## NiAsS (P213, Z = 4, diffraction)
Measured results
unit-cell volume: 184.1 Å³, or 15.34 Å³ per atom

## AuBe (cubic FeSi-type B20, P213, Z = 4, 300 K, powder X-ray diffraction)
Measured results
unit-cell volume: 101.7 Å³, or 12.72 Å³ per atom

## NaY3SiS7 (hexagonal, P63, Z = 2, single crystal)
Measured results
unit-cell volume: 471.3 Å³, or 19.64 Å³ per atom

## LuCoC2 (Amm2, 8 atoms per cell, 295 K, powder X-ray diffraction)
Measured results
unit-cell volume: 91.95 Å³, or 11.49 Å³ per atom

## LiBeP (P4/nmm, Z = 2)
Measured results
unit-cell volume: 78.91 Å³, or 13.15 Å³ per atom

## PrAsTe (Pnma, Z = 4, 153 K)
Measured results
unit-cell volume: 322.8 Å³, or 26.90 Å³ per atom

## HfC (Fm-3m, 8 atoms per cell)
Measured results
unit-cell volume: 99.96 Å³, or 12.50 Å³ per atom

## RbErS2 (R-3m, hexagonal axes, 12 atoms per cell)
Measured results
unit-cell volume: 320.1 Å³, or 26.67 Å³ per atom

## OsS2 (C2 pyrite, Pa-3, 12 atoms per cell)
Measured results
unit-cell volume: 179.4 Å³, or 14.95 Å³ per atom

## K2Mo6S6 (Tl2Mo6Se6 type, P63/m, 14 atoms per cell, powder, X-ray diffraction)
Measured results
unit-cell volume: 290.3 Å³, or 20.73 Å³ per atom

## AgGaS2 (chalcopyrite, I-42d, 16 atoms per cell)
Measured results
unit-cell volume: 341.5 Å³, or 21.34 Å³ per atom

## Ti3Ag (P4/mmm, Z = 1, diffraction)
Measured results
unit-cell volume: 69.25 Å³, or 17.31 Å³ per atom